{"compound": "epsilon-ZrH2", "method": "DFT (r2SCAN)", "atomic volume [Å³ per atom]": 9, "measured": "volume 9.09 Å³/atom (diffraction)"}
{"compound": "Cs3Ag2Cd3F12", "space_group": "P1, no. 1", "method": "DFT-PBE", "atomic volume [Å³ per atom]": 19}